Computed values

- ordered BaSe0.5Te0.5 (No. 166): DFT-HSE06 lattice constant a 4.828 Å, lattice constant c 23.75 Å, density 4.999 g/cm³, mean distance to the nearest neighbour 3.387 Å, shortest distance between two atoms 3.354 Å
- MgCu2(100) [Fd-3m] grown on Bi2Se3(0001) [R-3m], coincidence cell 2: r2SCAN+rVV10 shortest distance across 2.41 Å, interface dipole -1.48 eV
- NaLi3SiO4 (I41/a), Li on Si's site: DFT-HSE06 (remark: further charges may be stable) transition level above valence band (+2/+1) 0.77 eV, transition level below conduction band (+2/+1) 5.71 eV, transition level above valence band (+1/0) 1.93 eV, transition level below conduction band (+1/0) 4.55 eV, transition level above valence band (0/-1) 2.18 eV, transition level below conduction band (0/-1) 4.29 eV
- LiRh2Zr (No. 123): DFT-PBEsol (remark: without LO-TO splitting) highest zone-center phonon 456 cm-1
- Li4Sb2Sr (No. 166): DFT-PBEsol lowest optical phonon at the zone centre (negative if imaginary) 65.14 cm⁻¹
- NaSe2Sm (No. 166), Zr_Sm: r2SCAN+rVV10 with HSE06 band edges (remark: further charges may be stable) zero phonon line (hole capture at charge 0) 2.04 eV, relaxation energy (hole capture at charge 0) 0.30 eV, mean phonon energy (hole capture at charge 0) 22 meV, lower bound on the Huang Rhys factor (hole capture at charge 0) 13.6, classical barrier to nonradiative capture (hole capture at charge 0) 2.56 eV, emission peak if radiative (hole capture at charge 0) 1.75 eV
- NpO6Y2 (No. 71): DFT-r2SCAN sizes of spin moments (with spin-orbit coupling, Np) 0.99 μB, net spin moment (with spin-orbit coupling) 0.96 μB per formula unit
- C16H12MnN2O4 (P-1): r2SCAN+rVV10 volume 9.3 Å³/atom [measured: volume = 9.89 Å³/atom (293 K, diffraction)]
- Yb3Ge8 (P-1): DFT-r2SCAN nearest neighbours (Ge–Ge) 2.47 Å, nearest neighbours (Yb–Ge) 2.88 Å
- BiCd2O2(AsO4) (Cmc21), (010) surface: r2SCAN+rVV10 surface semilocal electron affinity 4.24 eV, surface semilocal ionisation energy 6.73 eV
- CoCuO7P2 (No. 1): r2SCAN+U magnetic moment 0.00 μB/atom
- α-silver antimony disulfide (No. 15): r2SCAN+rVV10 density 5.25 g/cm³, energy above competing phases -4 meV/atom, cohesive energy 3.29 eV/atom [measured: density = 5.26 g/cm³ (miargyrite)]
- AsGaSr (No. 62), positive charge carriers (holes): HSE06 + SOC Seebeck coefficient at 900 K (doping 1e+18 per cm³) 13 μV/K, Seebeck coefficient at 900 K (doping 1e+19 per cm³) 17 μV/K, Seebeck coefficient at 900 K (doping 1e+20 per cm³) 55 μV/K, Seebeck coefficient at 900 K (doping 1e+21 per cm³) 37 μV/K
- Sc6GeSi2Se3 (C2/m): DFT-r2SCAN states at the Fermi level 0.16 per eV per atom
- CoInPtZr (No. 216): DFT-r2SCAN elastic constant (C11) 206 GPa, elastic constant (C12) 138 GPa, elastic constant (C44) 95.7 GPa
- LaIn(AsO4)2 (I-4): DFT-r2SCAN electron Frohlich coupling 1.92, electron polaron binding 101 meV, electron polaron mass 0.49 m_e, hole Frohlich coupling 5.33, hole polaron binding 295 meV, mean longitudinal polar phonon 51 meV